Computed values

## Pt6Mn5Fe (C2/m), on the lattice of Ni6Mn5Fe
r²SCAN results
remark: doubtful: it relaxed to a cell whose proportions differ from the given one's by over 8%
magnetic moment: 2.0 μ_B/atom

## Ti₂Nb₅Mo₄ (C2/m, no. 12)
r²SCAN results
magnetic moment: 0.0 μ_B/atom

## Mn₂IrN (P6̄m2, no. 187)
r²SCAN results
magnetic moment: 0.0 μ_B/atom

## Tl₂MnCr₂Se₆ (C2/m, no. 12)
r²SCAN results
magnetic moment: 0.8 μ_B/atom

## Mn5Fe3 (Cmmm)
r²SCAN results
magnetic moment: 1.1 μ_B/atom

## W₃Mo₂Cr (Cmmm, no. 65)
r²SCAN results
magnetic moment: 0.0 μ_B/atom

## YCrSe₃ (Pnma, no. 62)
r²SCAN results
magnetic moment: 0.0 μ_B/atom

## CeCd (P4/mmm, no. 123)
r²SCAN results
magnetic moment: 0.0 μ_B/atom

## chromium germanium tritelluride (Fdd2, no. 43)
r2SCAN+rVV10 results
magnetic moment: 0.6 μ_B/atom
measured: CrGeTe3 (layered van der Waals honeycomb, R-3): saturation moment per atom = 0.6 μB (single crystal, 2 K, isothermal magnetization)

## MnTh₂CN₂ (Immm, no. 71)
r²SCAN results
magnetic moment: 0.0 μ_B/atom

## K₆Cu₂O₅ (C2/m, no. 12)
r²SCAN results
magnetic moment: 0.0 μ_B/atom

## Rb₃La₂PaS₆ (C2/m, no. 12)
r2SCAN+rVV10 results
magnetic moment: 0.0 μ_B/atom